{"formula": "DySe2 (dysprosium diselenide)", "sg": "P4/nmm", "xc": "r²SCAN with spin–orbit coupling", "remark": "The undoped crystal's own electrons and holes change the coefficient by 10 μV/K or more up to 10²⁰ per cm³ at 300 K, up to 10²¹ at 600 K and up to 10²¹ at 900 K, and the second set's often at heavier doping and lower temperature too. Those values hang on the overlap, and on giving electrons and holes the same relaxation time. r2SCAN can close a real gap", "ratio of electrical conductivity to relaxation time at 300 K without doping [×10¹⁸ per Ω m s]": 590, "ratio of electrical conductivity to relaxation time at 600 K without doping [×10¹⁸ per Ω m s]": 590, "ratio of electrical conductivity to relaxation time at 900 K without doping [×10¹⁸ per Ω m s]": 590}
{"formula": "Bi4GeTe6S", "sg": "P-3m1", "xc": "r²SCAN+rVV10 and r²SCAN", "Fröhlich coupling constant α for electrons": 0.580, "polaron binding energy for electrons [meV]": 8.9, "Fröhlich polaron coupling constant for holes": 0.477, "binding energy of the hole polaron [meV]": 7.4, "m* (hole polaron) [m₀]": 0.22, "average LO phonon energy [meV]": 16}
{"formula": "lithium mercury gallium telluride LiHg2GaTe4", "sg": "I-4", "xc": "TASK", "directional harmonic mean hole mass ⟨1/m_h*⟩⁻¹ [m₀]": 0.292}
{"formula": "yttrium zirconium phosphide YZrP2", "sg": "R-3m", "xc": "PET-MAD-S 1.6 (machine-learned potential)", "stiffness matrix element C44 [GPa]": 85.06, "Poisson's ratio (Voigt–Reuss–Hill average)": 0.260, "polycrystalline longitudinal sound velocity [km s⁻¹]": 6.038, "isotropic aggregate V_S [km s⁻¹]": 3.439, "Θ_D (elastic) [K]": 415.3}
{"formula": "MgZn4Se3Te2", "sg": "R3m", "case": "+2% biaxial strain in (0001), no Poisson relaxation", "xc": "r2SCAN", "energy difference ΔE with respect to the unstrained lattice [meV atom⁻¹]": 7.737, "avg. in-plane stress (+ = tension) [GPa]": 2.285}
{"formula": "tellurantimony (antimony telluride)", "xc": "optB88-vdW", "longitudinal sound speed [km s⁻¹]": 2.89, "transverse speed of sound [km s⁻¹]": 1.71, "Debye temperature [K]": 167, "expt.": "longitudinal speed of sound = 2900 m/s, or 2.9 km/s (bulk reference value), transverse speed of sound = 1.75 km/s (polycrystal, 300 K, resonant ultrasound), Debye temperature = 162 K"}
{"formula": "silver zinc gallium selenide AgZn2GaSe4", "sg": "I-42m", "case": "point defect Si_Ga, Δμ at the growth limit of lowest defect ΔH_f", "xc": "r²SCAN with HSE06 band edges", "formation energy (E_F = E_g/2) [eV]": 0.33}
{"formula": "Ba3GaAlSn2", "sg": "Imm2", "xc": "r2SCAN", "total DOS at the Fermi energy calculated with SOC [per eV per atom]": 0.33}
{"formula": "MgMnAu4", "sg": "P4/mmm", "xc": "r2SCAN", "mean Mg Bader volume [Å³]": 5.5, "mean Mn Bader volume [Å³]": 11.1, "mean Au Bader volume [Å³]": 21.6}
{"formula": "La2CoPtO6", "sg": "P21/c", "case": "neutral La vacancy, 40-atom cell", "xc": "r2SCAN", "cell spin magnetic moment [μB]": 15, "maximum local spin moment [μB]": 2.822}
{"formula": "silver gallium tin telluride Ag2GaSnTe4", "sg": "Fmm2", "xc": "r²SCAN+rVV10", "elastic modulus c44 [GPa]": 15.8, "elastic modulus c55 [GPa]": 16.2, "elastic modulus c66 [GPa]": 8.5}
{"formula": "strontium zirconium oxide Sr4Zr4O11", "sg": "Pm", "xc": "r2SCAN", "static ε_r": 43.2}
{"formula": "yttrium gallium arsenide Y5Ga2As", "sg": "I4/mcm", "xc": "r2SCAN", "(ρλ)_max (worst transport axis) [×10⁻¹⁶ Ω m²]": 34.9, "transport spin polarization [%]": -3}
{"formula": "BN on SnS2", "xc": "HSE06 with r²SCAN's spin-orbit shift", "calculated band gap of the bottom layer [eV]": 2.46, "calculated band gap of the top layer [eV]": 5.65}
{"formula": "C6H8BrNO", "sg": "P21/c", "xc": "r²SCAN+rVV10", "hull distance [meV atom⁻¹]": 165, "cohesive energy per atom [eV per atom]": 4.63, "ρ_calc [g cm⁻³]": 1.77}
{"formula": "ilmenite-type nickel titanate", "case": "+4.5% strain applied along the [1-100] axis", "xc": "r2SCAN", "remark": "not the ground state", "V/N [Å^3/atom]": 10.2, "expt.": "unstrained NiTiO3 (R-3): volume = 10.11 Å³/atom (diffraction)"}
{"formula": "AgNiAlF6", "sg": "P-31c", "xc": "r²SCAN+U", "elastic modulus c11 [GPa]": 127, "elastic modulus c12 [GPa]": 70.4, "elastic modulus c13 [GPa]": 44.2, "elastic modulus c33 [GPa]": 58.3, "elastic modulus c44 [GPa]": 16.0, "elastic modulus c15 [GPa]": 5.8}
{"formula": "KPb2LaCl8", "sg": "Pmmm", "xc": "r²SCAN+rVV10", "main component V_zz of the EFG tensor at La [×10²¹ V/m²]": 3.38, "η of the EFG at La": 0.12, "unsigned quadrupole coupling constant (QCC) of La [MHz]": 16.8, "frequency of the uppermost La NQR line [MHz]": 3.60}
{"formula": "cesium lead oxide CsPb2O4", "sg": "R3m", "xc": "r²SCAN shifted to the HSE06 gap", "photon energy at which the direct absorption coefficient reaches 1 μm⁻¹ [eV]": 2.80, "calculated E_onset − E_g [eV]": 0.05, "photon energy at which the direct absorption coefficient reaches 10 μm⁻¹ [eV]": 3.33, "α_direct at λ = 589 nm [per μm]": 0.00, "photovoltaic efficiency limit of a 0.5 μm film from direct optical transitions [%]": 6.9}
{"formula": "Cs2CrO4 (cesium chromate)", "sg": "Pnma", "xc": "rVV10", "ΔE_f [eV per atom]": -2.23, "expt.": "formation enthalpy = -1429 kJ/mol, or -2.116 eV/atom (orthorhombic)"}
{"formula": "CsTaSBr4", "sg": "C2", "xc": "r²SCAN+rVV10", "effective mass of electrons [m₀]": 1.60}
{"formula": "Ca6Sb2ON", "sg": "Fm-3m", "xc": "r2SCAN", "V/N [Å^3/atom]": 22.3}
{"formula": "yttrium copper arsenide Y4Cu5As8", "sg": "Amm2", "xc": "r2SCAN", "electronic DOS at the Fermi energy [per eV per atom]": 0.13}
{"formula": "Mn-Co-Al compound Mn2CoAl", "sg": "P4mm", "xc": "r²SCAN with spin–orbit coupling", "net spin magnetization [T]": 0.38, "expt.": "Mn2CoAl (F-43m): saturation moment per atom = 0.515 μB (polycrystal, 5 K, SQUID VSM magnetisation)"}